DFT results

According to HSE06, C5H13NO7 (space group P21) has a calculated minimum direct energy gap of 6.45 eV and a calculated band-gap energy (incl. SOC) of 6.33 eV.
According to r2SCAN+rVV10, BaAgBiTe$_{3}$ (space group #11) has a calculated minimum direct energy gap of 1.06 eV and a calculated band-gap energy (incl. SOC) of 0.30 eV.
At the r2SCAN level, MgSO4 (space group F-43m) shows a calculated minimum direct energy gap of 6.06 eV.
According to r2SCAN, HoN (space group Fm-3m) (remark: 4f levels left out) has a calculated minimum direct energy gap of 0.81 eV. Experimentally, HoN (Fm-3m) has a smallest direct gap of 1.48 eV (film, optical spectroscopy).